Calculated properties

Crystal	Symmetry	Case	Theory	Remark	Result	measured
GeO6SrTe	No. 149	N at the O position	hybrid DFT (HSE06)	-	trap level Et − Ev (+3/+2) 0.46 eV; trap depth Ec − Et (+3/+2) 4.67 eV; trap level Et − Ev (0/−1) 3.10 eV; trap depth Ec − Et (0/−1) 2.03 eV	-
Au2P3	No. 12	-	DFT (r2SCAN)	-	DOS at the Fermi level (SOC included) 0.02 per eV per atom	-
MnN3Sr3	No. 176	ferromagnetic configuration	mBEEF	-	density of states within about 0.4 eV of the Fermi energy 0.401 states/eV per atom; spin polarization around the Fermi energy 65.57 %; largest local magnetic moment (spin contribution) 1.442 μB	-
LiAlO2	P41212	-	DD-RSH-CAM	-	theoretical VBM–CBM gap 9.14 eV	-
Ge3WY	No. 194	-	DFT (r2SCAN)	-	imaginary dielectric function ε2 (interband only) at 3 eV 26; imaginary dielectric function ε2 (interband only) at 5 eV 10	-
Cr2S3	P-31c	-	DFT (r2SCAN)	without LO-TO splitting	highest-frequency Γ mode without LO–TO splitting 389 cm⁻¹	Cr2S3 (R-3): highest zone-centre phonon 363.5 cm⁻¹ (powder, Raman)
MgB2(10-11)/BiFeO3(11-20) interface	-	-	r2SCAN+rVV10	-	closest atomic contact across the interface 1.41 Å; interface dipole Δ -0.606 eV	-
Ga4GeS4	No. 82	-	r2SCAN+rVV10	-	compression modulus 47 GPa	-
CoMnNiSe3	No. 11	-	rVV10	doubtful	density of states within about 0.4 eV of the Fermi energy 0.718 states/eV per atom; spin polarization around the Fermi energy 19.87 %; isotropic shear modulus μ (Hill approximation) 19.35 GPa; Young's modulus E in the Hill approximation 49.57 GPa; largest local magnetic moment (spin contribution) 2.763 μB; polycrystalline Poisson's ratio ν (Hill average) 0.281	-
CrIn2S4	No. 74	-	DFT (r2SCAN)	-	formation energy -0.80 eV per atom	-
SrCO3 (strontium carbonate)	No. 160	uniaxial strain ∥ [0001]: -0.75%	hybrid DFT (HSE06)	-	volume per atom 13.1 Å³ per atom	unstrained SrCO3 (Pnma): volume 12.84 Å³/atom (diffraction)
Ag2Ba3Zn9	No. 71	-	DFT (r2SCAN)	-	first-neighbor distance r(Zn–Zn) 2.56 Å; nearest-neighbour bond length d(Ag–Zn) 2.60 Å; nearest-neighbour bond length d(Ba–Zn) 3.36 Å	-
CoNiO9P2Zn	No. 62	-	r2SCAN+U	-	electron density-of-states effective mass 4.6 m0; CB effective density of states at 300 K 2.5e+20 cm⁻³; energy offset of the next same-spin conduction band 0.00 eV; energy of the opposite-spin conduction band minimum above the CBM 0.69 eV; hole effective mass mp* 4.4 m0; hole density-of-states effective mass 3.9 m0	-
PtSe6SnTi	No. 149	at 2 gigapascals	rev-vdW-DF2	-	volume per atom 22.4 Å³ per atom	-
Bi2Cu4S5	No. 166	-	DFT (r2SCAN)	-	DOS at EF 0.37 per eV per atom	-
Ba2Mo3O10	No. 12	300 K	r2SCAN+U	-	median mean free path Λ of thermal energy carriers 8.8 nm; median heat-carrier speed 2.2 km/s; thermal-conductivity-weighted median phonon lifetime 3.2 ps	-
Mg6Sr2Zn3	No. 189	-	DFT (r2SCAN)	-	400–700 nm absorption cross section per volume of a sphere in water in the small-particle limit 25 μm²/μm³; 700–1350 nm absorption cross section per volume of a sphere in water in the small-particle limit 2.3 μm²/μm³	-
Ga3Nb2Zn3(010)	No. 69	-	DFT (r2SCAN)	-	surface energy γ 1.45 J/m²	-
CClN	No. 59	at 4.5 gigapascals	DFT (LDA)	-	volume per atom 14.4 Å³ per atom	CClN (Pmmn) at ambient pressure: volume 21.63 Å³/atom (diffraction)
CeI6In2Rb	No. 146	-	r2SCAN+U	-	energy above hull (E_hull) 39 meV atom⁻¹; ρ 4.05 g/cm^3	-
NbW9(112)	No. 123	-	DFT (r2SCAN)	-	work function Φ 4.41 eV	-
CuNi2W	No. 123	-	DFT (r2SCAN)	-	copper electric field gradient (Vzz) 1.80 ×10²¹ V/m²; Cu-site field-gradient asymmetry parameter 0.00; modulus of the copper nuclear quadrupole coupling e²Qq/h 9.58 MHz; highest-frequency Cu NQR line 4.79 MHz	-
Ag2B2Se3Te	No. 5	-	hybrid DFT (HSE06)	-	volume per atom 20.2 Å³ per atom	-
Cl8Fe2Li3	No. 12	-	r2SCAN+U	-	saturation magnetic polarisation Js 0.37 T; spin polarization at the Fermi level -100 %	-